{"compound": "alpha-PbO2-type GeO2", "space_group": "Pbcn", "method": "DFT-r2SCAN", "CBM effective mass [m0]": 0.25}
{"compound": "NaAlS2", "space_group": "C2/c", "method": "r2SCAN+rVV10", "total magnetic moment per atom [μ_B/atom]": 0.00}
{"compound": "rhombohedral Hf2CN", "space_group": "R-3m, no. 166", "method": "r2SCAN with the coupling to phonons", "electronic specific heat coefficient γ calculated with r2SCAN [mJ/(mol K²)]": 3.01}
{"compound": "rhombohedral Al4HfZrC5", "space_group": "R3m, no. 160", "system": "-2.4% (0001) biaxial strain", "method": "DFT-PBEsol", "strain along the (0001) plane normal [%]": 1.094}
{"compound": "monoclinic KNa(IO3)2", "space_group": "Pc, no. 7", "method": "DFT-r2SCAN", "remark": "without LO-TO splitting", "ω_max(Γ) [1/cm]": 804}
{"compound": "rhombohedral NaPd2O3", "space_group": "R-3m, no. 166", "method": "HSE06+D3", "calculated electronic band gap [eV]": 1.75}
{"compound": "hexagonal Ta2NbN3", "space_group": "P-62m, no. 189", "method": "DFT-r2SCAN", "volumetric mass density [g/cm^3]": 12.73, "signed distance to the hull of all other phases (positive above) [meV/atom]": 12, "cohesive energy of the solid [eV atom⁻¹]": 7.46, "density of states at the Fermi level [per eV per atom]": 0.03}
{"compound": "ZnPdF6", "space_group": "R-3", "method": "r2SCAN+rVV10", "cell volume per atom [Å3/atom]": 11.7, "lab value": "volume 12.10 Å³/atom (diffraction)"}